[r²SCAN with HSE06 band edges] wurtz-stannite Cu2CdSiS4: p type limit above valence band = 0.11 eV, n type limit below conduction band = 0.96 eV
[HSE06] NdTbGaAlO6 (P-1): volume = 10.9 Å³/atom
[r²SCAN+rVV10] Sr (Fm-3m) (remark: from a calculation that gave no moduli): elastic constant C11 = 11.9 GPa, elastic constant C12 = 11.5 GPa, elastic constant C13 = 11.5 GPa, elastic constant C33 = 11.9 GPa, elastic constant C44 = 13.0 GPa, elastic constant C66 = 13.0 GPa [measured: C11 14.7 GPa (single crystal, 298 K), C12 9.9 GPa (single crystal, 298 K), C44 9.9 GPa (from measured phonon spectra)]
[r²SCAN+rVV10] Sn(100)–Ti-ended Ti5Si3(0001) interface: work of separation = 2.47 J/m², work of adhesion (at most twice the metal's surface energy) = 1.19 J/m², contact angle = 0 degrees, spacing = 1.42 Å
[r²SCAN+rVV10] PbSbF7 (P-1): elastic constant (C24) = -9.1 GPa, elastic constant (C25) = 3.2 GPa, elastic constant (C26) = 3.1 GPa, elastic constant (C34) = -1.8 GPa, elastic constant (C35) = -4.6 GPa, elastic constant (C36) = 0.8 GPa
[r2SCAN] Sr2PtCu3Ga4 (P-4m2): field gradient Vzz (Sr) = -0.30 ×10²¹ V/m², field gradient's asymmetry (Sr) = 0.54, quadrupole coupling size (Sr) = 2.22 MHz, highest NQR line (Sr) = 0.362 MHz
[HSE06] barium mercury oxide (BaHgO2) (P6_322): calculated least direct gap = 3.89 eV, calculated band gap with spin-orbit coupling = 3.72 eV, calculated least direct gap with spin-orbit coupling = 3.81 eV
[r²SCAN+rVV10] LiGaBr4 (P21/c): electron mass (at 8° from the normal to the bc plane) = 0.43 m_e, electron mass (at 8° from c) = 0.78 m_e, electron mass (along b) = 0.79 m_e
[r2SCAN] IrPTe (Pbca), temp. 300 K: lattice thermal conductivity within one 100 nm grain (a) = 12 W/(m K), lattice thermal conductivity within one 100 nm grain (b) = 12 W/(m K), lattice thermal conductivity within one 100 nm grain (c) = 8.0 W/(m K)
[r²SCAN + SOC] KAlSi3O8 (P-1): r2SCAN gap with the coupling = 5.73 eV
[LDA] ordered MgS0.4Te0.6 (I-4m2): calculated smallest direct gap = 2.054 eV
[r2SCAN] yttrium cobalt nickel germanide (Y2CoNi3Ge4) (P-4m2) (remark: metallic, and in good metals electrons carry most of the heat): bulk over shear modulus = 2.08, longitudinal sound speed = 5.38 km/s, transverse sound speed = 2.91 km/s, mean sound speed = 3.25 km/s, Debye temperature = 386 K, minimum lattice thermal conductivity = 0.99 W/(m K)
[r2SCAN] BaCrSe2F (P2_1/m): mean phonon frequency (Ba) = 88 cm-1, mean phonon frequency (Cr) = 225 cm-1, mean phonon frequency (Se) = 137 cm-1, mean phonon frequency (F) = 267 cm-1
[HSE06] ordered Cs0.5Rb1.5AgBi (Pm): calculated least direct gap = 1.36 eV, calculated band gap with spin-orbit coupling = 0.97 eV, calculated least direct gap with spin-orbit coupling = 1.25 eV
[HSE06+D3(BJ)] TiSOCl6 (P-1), at 3 GPa: calculated smallest direct gap = 3.565 eV
[r2SCAN] K3Cr(O2)4 (I-42m): formation energy = -1.27 eV/atom